First-principles data

Q: What does r2SCAN+U give for tetragonal BaLaTi2O5 (P4/mmm, tetragonal)?
A: The atomic volume is 13.6 Å³/atom.

Q: What does PET-OMat-S (machine-learned potential) give for trigonal Hf4CN3 (P-3m1, trigonal)?
A: The atomic volume is 12.0 Å³/atom.

Q: What does r2SCAN give for orthorhombic BaFeN3 (Pmc21, orthorhombic)?
A: The atomic volume is 17.5 Å³/atom.

Q: What does r2SCAN+D3(BJ) give for monoclinic VReSe3Te (Pm, monoclinic) ((001)-plane biaxial strain: -3%)?
A: The atomic volume is 20.8 Å³/atom.

In experiments on Sc2W3O12 (Pbcn), the volume is 18.18 Å³/atom (200 K, diffraction).
Task: estimate the HSE06 result for Sc2W3O12 (Pbcn).
Answer: atomic volume 18.6 Å³/atom

Q: What does PBEsol give for cubic CoRu2Sb (Fm-3m, cubic)?
A: The atomic volume is 14.2 Å³/atom.

Q: What does r2SCAN give for MgTaCo4 (F-43m)?
A: The atomic volume is 12.7 Å³/atom.

Q: What does r2SCAN give for hexagonal ScNiAs (P-62m, hexagonal)?
A: The atomic volume is 15.2 Å³/atom.